* triclinic NO3TiV [P-1], no spin: DFT (r2SCAN) density 3.79 g/cm³, cohesive energy 6.15 eV/atom
* BiBr3 [R-3]: HSE06+D3 volume 33.8 Å³/atom [measured: BiBr3 (C2/m): volume = 36.37 Å³/atom (diffraction)]
* Al3P2Sb [P3m1]: DFT (PBEsol) elastic constant C44 32.34 GPa, Poisson's ratio (Hill average) 0.278, Vickers hardness (empirical estimate) 5.617 GPa, longitudinal speed of sound in a polycrystal 6.182 km/s, transverse speed of sound in a polycrystal 3.429 km/s, elastic Debye temperature 399.0 K
* Cu3Se2S [Cmcm]: r2SCAN+rVV10, for the best-conducting or the mean polarisation energy of the lowest plasmon for the best-conducting or the mean polarisation 1.81 eV
* TiW2 [I4/mmm]: DFT (PBE) density of states within about 0.2 eV of the Fermi level 0.958 states/eV per atom, mean Fermi velocity 4.292 10⁵ m/s, Drude plasma energy (mean over directions) 6.139 eV, Drude plasma energy (in the basal plane) 6.842 eV, Drude plasma energy (along c) 4.410 eV, resistivity times mean free path, ρλ (mean over directions) 6.890 10⁻¹⁶ Ω m²
* tetragonal Cl4FeMo [P-42c]: r2SCAN+U+rVV10 calculated least direct gap 2.81 eV
* B2 AgSc [Pm-3m], at 7.5 GPa: DFT (PBEsol) resistivity at 300 K 20.7 μΩ cm
* MnFeO2 [C2/m], gap: HSE06, wavelength: 589, thickness: 500: r2SCAN+U calculated Kane energy of the transition across the least direct gap 0.00 eV
* monoclinic F6H3N [P21]: hybrid DFT (HSE06) calculated least direct gap 9.34 eV
* RbCd(CO3)F [P-6m2]: r2SCAN, static, by perturbation theory largest static d for like polarisations 4.98 pm/V, powder-averaged static d 3.44 pm/V
* tetragonal Au2LaSi2 [I4/mmm]: DFT (r2SCAN) magnetic moment 0.00 μB/atom
* tetragonal Br2Cl4K2Pd [I4/mmm]: HSEsol calculated band gap 1.74 eV
* tetragonal AsSnSr [P4/nmm]: phonons alone in r2SCAN, at 300 K mean free path of electrons at 300 K in r2SCAN 4.9 nm
* hexagonal rhenium diboride, +1% uniaxial strain along [0001]: DFT (PBEsol) resistivity from phonons at 300 K (in the basal plane) 12.52 μΩ cm, resistivity from phonons at 300 K (along c) 2.956 μΩ cm, electron-phonon coupling constant λ 0.226, electrons' mean free path at 300 K 17.32 nm
* tetragonal potassium tetrabromopalladate(II) (K2PdBr4) [P4/mmm]: DFT (LDA) volume 30.2 Å³/atom [measured: volume = 33.79 Å³/atom (diffraction)]
* orthorhombic F7KLu2 [Cmmm]: DFT (r2SCAN) density 5.40 g/cm³, energy above competing phases 33 meV/atom, cohesive energy 5.69 eV/atom
* tetragonal stannous fluoride (SnF2) [P-421m]: DFT (r2SCAN) volume 22.2 Å³/atom [measured: SnF2 (P212121): volume = 18.11 Å³/atom (diffraction)]
* tetragonal ordered In0.75Al0.25P [P-4m2]: DFT (PBEsol) (remark: without LO-TO splitting) highest zone-center phonon 406 cm-1
* hexagonal titanium monosulfide (TiS) [P63/mmc]: DFT (PBEsol) elastic Debye temperature 644.1 K
* NaBiS2 [R-3m]: DFT (PBE) volume 24.5 Å³/atom
* tetragonal Al2CdTe4 [I-42m]: HSEsol calculated least direct gap 2.13 eV, density 5.10 g/cm³, energy above competing phases 15 meV/atom [measured: Al2CdTe4 (tetragonal): density = 5.1 g/cm³ (experimental density)]
* rhombohedral ordered Ba0.5Sr0.5F2 [R-3m]: DFT (PBE) calculated widest gap near the Fermi level 6.519 eV, calculated gap between filled and empty levels 6.519 eV
* tetragonal AlNbRhRu [P4mm]: DFT (PBEsol) bulk modulus 228 GPa
* sanbornite (barium disilicate): DD-r2SCANH with spin-orbit coupling excess of the least direct gap over the band gap by DD-r2SCANH 0.16 eV